Simulation summary

Crystal  Symmetry  System  Functional  Result  observed
SnCuBiSe3  P2_1/m, #11  -  r²SCAN+rVV10  bulk modulus −V(∂P/∂V) 35.6 GPa  -
RuMn5Nb6  Immm, #71  -  r2SCAN  Nb 4d contribution to N(E_F) in states per eV per Nb atom 0.25; Mn 3d contribution to N(E_F) in states per eV per Mn atom 0.32; Ru 4d contribution to N(E_F) in states per eV per Ru atom 0.23  -
Al2GaAs3  Cc, #9  H_{i} center  DD-RSH-CAM  (1−/1+) thermodynamic transition level above the valence band edge 1.07 eV; (1−/1+) thermodynamic transition level below the conduction band edge 1.09 eV  -
FeLuSi2  Cmcm, #63  double counting: fixed, bands: r2scan, kelvin: 600  r²SCAN+DMFT at 600 K with a fixed double counting, paramagnetic  DMFT-calculated electronic gap of the paramagnet 0.0 eV; max. long-lived local moment m_z (DMFT, PM phase) 0.90 μ_B; maximum DMFT instantaneous local moment √⟨m_z²⟩ 1.89 μ_B  -
VTaO4(010)  P2/c, #13  terminated by 2 O, with V beneath, from the bulk band edges  HSE06  surface EA 3.46 eV  -
In2S3 (indium sulfide)  Cm, #8  -  r²SCAN+rVV10  pressure derivative of the band gap -202 meV/GPa; theoretical band gap volume deformation potential 5.93 eV; theoretical rate of change of the minimum vertical gap with the natural logarithm of volume 3.12 eV; bulk modulus −V(∂P/∂V) 29.3 GPa  In2S3 (I41/amd): bulk modulus = 63 GPa (powder, high-pressure X-ray diffraction); In2S3 (spinel, Fd-3m): pressure slope of the gap = 76 meV/GPa (298 K, indirect gap, optical absorption)
Ni4CaO8  R-3m, #166  -  r2SCAN  E_form -1.39 eV per atom  -
YLiCsBr5  C2/c, #15  -  HSE06  theoretical direct band gap 5.22 eV; theoretical band gap including spin-orbit coupling 5.06 eV; theoretical min. direct gap (incl. SOC) 5.06 eV  -
AlPtFe2C  P4/mmm, #123  -  LDA  net magnetic moment μ 0.25 μ_B/atom  -
Ag2GeS3  Cmc2_1, #36  -  SevenNet-0 (machine-learned potential)  volume per atom 23.0 Å³/atom  volume = 22.06 Å³/atom (diffraction)
Sn2In3Pd4Sb  P3m1, #156  cell parameters taken from Au4In3Sn2Sb  r2SCAN  near-Fermi-level density of states (DOS, window half-width ≈ 0.2 eV) 0.381 states/eV per atom  -
Hf2PuCa3N6  C2/m, #12  -  r2SCAN  main component V_zz of the EFG tensor at Hf 8.54 ×10²¹ V/m²; EFG asymmetry parameter η at the Hf site 0.48; magnitude of the Hf quadrupole coupling constant 696 MHz; highest zero-field quadrupole resonance frequency of the Hf nuclei 146 MHz  -
RhNi2La  R-3m, #166  -  r2SCAN  volume per atom 16.1 Å³/atom  -
Cu(HSeO3)2·2H2O  P2_1/c, #14  -  r²SCAN+rVV10  single-crystal elastic constant C44 19.1 GPa; single-crystal elastic constant C55 18.8 GPa; single-crystal elastic constant C66 23.2 GPa; single-crystal elastic constant C15 -1.0 GPa; single-crystal elastic constant C25 1.2 GPa; single-crystal elastic constant C35 1.3 GPa  -
MnY2Te4  Fd-3m, #227  -  r²SCAN+rVV10  B_0 46 GPa  -
Al11O15N  P1  Al vacancy, site 1a at 0.27 0.75 0.74, in the growth that favours it most  r²SCAN with HSE06 band edges  formation energy ΔE_f with the Fermi level at the center of the bandgap 4.98 eV  -
GaNiTe2  I-42d, #122  -  r²SCAN+rVV10  E_form -0.22 eV per atom  -
Co4Mn3Ge6  Cmm2, #35  -  r2SCAN  Ge 4p orbital occupancy per atom 2.9; mean energy of the filled germanium 4p states measured from the Fermi level -4.20 eV  -
Y0.125Ga1.875Se3  Cc, #9  randomly mixed alloy  r2SCAN  mean nearest-neighbor Ga–Se bond distance 2.43 angstrom; mean nearest-neighbor Y–Se bond distance 2.74 angstrom  -
C16H10N2O3  P-1, #2  -  r²SCAN+rVV10  electron effective mass m* 8.80 m0  -
BaS2F10  C2/c  -  r²SCAN+rVV10 shifted to the HSE06 gap  principal refractive index at 589 nm (17° from a) 1.53; refractive index n_b at 589 nm 1.57; refractive index at 589 nm at 35° to the c axis 1.63  -
Ir3RuY2Si4  P-4m2, #115  -  r2SCAN  average imaginary part of the interband relative permittivity (800–2500 nm) 33  -
chalcopyrite silver gallium selenide  -  F_{Se} center  r²SCAN+rVV10 with HSE06 band edges  (1−/1+) thermodynamic transition level above the valence band edge 1.01 eV; (1−/1+) thermodynamic transition level below the conduction band edge 0.43 eV  -
SrBaS2  R-3m, #166  -  r²SCAN+rVV10 and r²SCAN  electron Fröhlich coupling constant 1.93; polaron binding energy E_pol (electron) 67 meV; polaron mass for electrons 0.65 m0; hole–LO-phonon Fröhlich coupling α_h 2.67; hole polaron binding energy 94 meV; hole-polaron mass m_pol 1.4 m0  -